DFT results

[r2SCAN meta-GGA] V6Mo5Co (space group Immm): mean Bader basin volume (V) = 10.6 Å³, mean Bader basin volume (Mo) = 17.6 Å³, mean Bader basin volume (Co) = 15.1 Å³
[HSE06 with spin–orbit coupling] ZrSnTe4 (space group Cmc21): undoped Seebeck coefficient (a, 300 K) = -182 μV/K, undoped Seebeck coefficient (a, 600 K) = -164 μV/K, undoped Seebeck coefficient (a, 900 K) = -113 μV/K, undoped Seebeck coefficient (b, 300 K) = -140 μV/K, undoped Seebeck coefficient (b, 600 K) = -20 μV/K, undoped Seebeck coefficient (b, 900 K) = 32 μV/K
[r²SCAN+U and HSE06] Ag2NiVS4 (space group P-42m): largest shear thickness coupling k2 = 0.4 %, largest clamped film e31f = 0.07 C/m², largest harvesting figure = 0.09 GPa
[HSE06 with spin–orbit coupling] Ca3(AsO4)2 (space group R-3m), p-type transport: Seebeck coefficient at 600 K (doping 1e+18 per cm³) = 813 μV/K, Seebeck coefficient at 600 K (doping 1e+19 per cm³) = 615 μV/K, Seebeck coefficient at 600 K (doping 1e+20 per cm³) = 417 μV/K, Seebeck coefficient at 600 K (doping 1e+21 per cm³) = 225 μV/K
[HSE06 hybrid DFT] GeTiO3 (space group P4mm): onset of strong absorption (10 per μm) = 4.266 eV, reflectance at 589 nm = 14.88 %, refractive index at 589 nm = 2.256, extinction coefficient at 589 nm = 0.000, refractive index at 193 nm = 2.873, extinction coefficient at 193 nm = 0.961
[r2SCAN meta-GGA] BaCa4Zn5 (space group P4/mmm): absorption of a small sphere in water (400 to 700 nm) = 33 μm²/μm³, absorption of a small sphere in water (700 to 1350 nm) = 6.3 μm²/μm³
[r²SCAN+rVV10] Ba3MnUS6 (space group R-3c): electron density of states mass = 11 m_e, effective density of conduction states at 300 K = 9.6e+20 per cm³, distance to the next conduction band of its spin = 0.00 eV, hole mass = 1.2 m_e, hole density of states mass = 2.6 m_e, effective density of valence states at 300 K = 1e+20 per cm³
[r²SCAN+rVV10] P21/c LaTaO4(100) on Pm-3m SrTiO3(110): work of separation = 1.25 J/m², shortest distance across = 2.38 Å, interface dipole = -0.308 eV
[EV93] SiC (space group P3m1), uniaxial strain ε = +2% along [1-100]: onset of strong absorption (10 per μm) = 4.774 eV, reflectance at 589 nm = 21.54 %, refractive index at 589 nm = 2.732, extinction coefficient at 589 nm = 0.000, refractive index at 193 nm = 4.018, extinction coefficient at 193 nm = 1.720; vs observed: unstrained SiC (wurtzite, P63mc): refractive index = 2.654
[r²SCAN with HSE06 band edges] Sc2O2S (space group P63/mmc), Sc-site Ni: transition level above valence band (0/-1) = 0.33 eV, transition level below conduction band (0/-1) = 2.85 eV, transition level above valence band (-1/-2) = 2.69 eV, transition level below conduction band (-1/-2) = 0.49 eV
[r²SCAN+rVV10] PtC (space group P-1): volume = 12.0 Å³ per atom
[r²SCANh] KNbS2 (space group P63/mmc): formation energy = -1.42 eV per atom
[r²SCAN with spin–orbit coupling] Ca3SbN (space group P63/mmc): r2SCAN gap with the coupling = 0.96 eV
[r2SCAN meta-GGA] CoNi6Rh (space group P4/mmm): colour CIELAB (L*) = 86, colour CIELAB (a*) = 1, colour CIELAB (b*) = 0.00, colour CIELAB (C*) = 1
[r²SCAN+U] BaMnP2O7 (space group P-1): elastic constant (C44) = 29.5 GPa, elastic constant (C55) = 23.9 GPa, elastic constant (C66) = 22.9 GPa, elastic constant (C14) = -1.9 GPa, elastic constant (C15) = -0.1 GPa, elastic constant (C16) = 8.2 GPa
[r2SCAN meta-GGA] Rb2LiAl3H12 (space group R-3m): formation energy = -0.26 eV per atom
[r2SCAN meta-GGA] Ti6PdAs2 (space group P-62m): formation energy = -0.72 eV per atom
[r2SCAN meta-GGA] PrMo2Si2C (space group P4/mmm): mean Bader basin volume (Pr) = 19.1 Å³, mean Bader basin volume (Mo) = 15.0 Å³, mean Bader basin volume (Si) = 18.5 Å³, mean Bader basin volume (C) = 11.0 Å³
[DFT (PBEsol)] cubic BAs (space group F-43m), uniaxial strain ε = +1.6% along [110]: lowest optical phonon at the zone centre (negative if imaginary) = 674.2 cm⁻¹
[r2SCAN meta-GGA] Zr26Pd27Sn27 (space group F-43m): density = 8.10 g/cm³, energy above competing phases = 39 meV/atom, cohesive energy = 5.15 eV/atom, states at Fermi level = 0.19 per eV per atom
[r²SCAN+rVV10] VMo2Te4Se2 (space group P3m1): log moment slope with log volume = 0.03, hydrostatic bulk modulus = 30.2 GPa
[r2SCAN meta-GGA] CsMgF3 (space group Pm-3m): vibrational free energy (50 K) = 42 meV/atom, vibrational free energy (100 K) = 40 meV/atom, vibrational free energy (200 K) = 26 meV/atom, vibrational free energy (298 K) = 3 meV/atom, vibrational free energy (600 K) = -109 meV/atom, vibrational free energy (1000 K) = -315 meV/atom
[r2SCAN meta-GGA] BaPdAl (space group P213): volume = 27.8 Å³ per atom
[r²SCAN with HSE06 band edges] Li4InAsO6 (space group C2), In antisite on the Li site, 2a site at x = 0, y = 0.67, z = 0, growth conditions giving the lowest defect formation energy (remark: further charges may be stable): formation energy with Fermi level at valence band top (charge +2) = -4.50 eV
[WC] hcp Al (space group P63/mmc): volume = 16.5 Å³ per atom; vs observed: Al (Fm-3m): volume = 16.60 Å³/atom (diffraction)
[r²SCAN+rVV10] melt-quenched amorphous S0.36Se0.31Si0.19Ge0.14 (remark: a learned potential made the glass): density = 2.888 g/cm³, Young's modulus = 13.101 GPa, mean coordination = 2.643, mean bond length = 2.246 Å, formation energy = -0.408 eV/atom
[r2SCAN meta-GGA] ZrPd12Cu6 (space group R-3): states at the Fermi level = 0.41 per eV per atom
[r2SCAN meta-GGA] SrCu2Si2 (space group I4/mmm): theoretical band gap = 0.00 eV
[r²SCAN+rVV10] α-Al(100) on a β-TeO3(11-20) substrate, lattice match 2: shortest distance across = 1.72 Å, interface dipole = -3.40 eV
[r²SCAN+rVV10] cubic NbN(100) on a cubic TaC(100) substrate: work of separation = 3.56 J/m², shortest distance across = 2.20 Å, contact potential = -0.36 eV
[r²SCAN+rVV10] TaN(11-20) (P-6m2) on a monoclinic AlGa3N4(010) [wurtzite (11-20)] substrate (remark: this method failed a lab check: work of separation): work of separation = 2.95 J/m²
[r2SCAN meta-GGA] K2AlF5·H2O (space group Cmcm), self-trapped electron (remark: no self-trapped carrier was found): trapping energy = 0.00 eV